{"compound": "Mg₃BN₃ (magnesium boronitride)", "space_group": "P6₃/mmc, No. 194", "method": "r²SCANh", "computed bandgap [eV]": 2.5}
{"compound": "Ruddlesden–Popper Sr₃V₂O₇", "method": "r²SCANh", "computed bandgap [eV]": 1.2}
{"compound": "Hg₂ZnSTe₂", "space_group": "I4̄m2, No. 119", "system": "(100) facet, 10.9 Å film", "method": "r²SCAN+D3(BJ)-ATM", "computed bandgap [eV]": 0.8}
{"compound": "AuAlAt4", "space_group": "I-4", "method": "HSE06", "computed bandgap [eV]": 2.3}
{"compound": "YbHfRh₂", "space_group": "P4/mmm, No. 123", "method": "r2SCAN", "computed bandgap [eV]": 0.0}
{"compound": "CsYZnSe3", "space_group": "Cmcm", "measured": "band gap = 2.29 eV ((001) face, optical)", "method": "PBE0", "computed bandgap [eV]": 3.8}
{"compound": "W₂TiSi₂C₅", "space_group": "R3m, No. 160", "system": "+3% uniaxial strain along [0001], other dimensions held", "method": "HSE06", "computed bandgap [eV]": 0.0}
{"compound": "HfTe4", "space_group": "P4/mcc", "method": "LDA", "computed bandgap [eV]": 0.0}
{"compound": "Pm6BiO12", "space_group": "R-3", "method": "HSE06", "remark": "4f levels left out", "computed bandgap [eV]": 0.0}
{"compound": "ZrRhAs", "space_group": "F-43m", "method": "HSE06", "computed bandgap [eV]": 1.7}
{"compound": "Ru₃Ni₃GeSi₅", "space_group": "P4mm, No. 99", "method": "SCAN", "computed bandgap [eV]": 0.0}
{"compound": "ScHfRuCo", "space_group": "F4̄3m, No. 216", "system": "(110) facet, 8.9 Å film", "method": "HSE06", "computed bandgap [eV]": 0.0}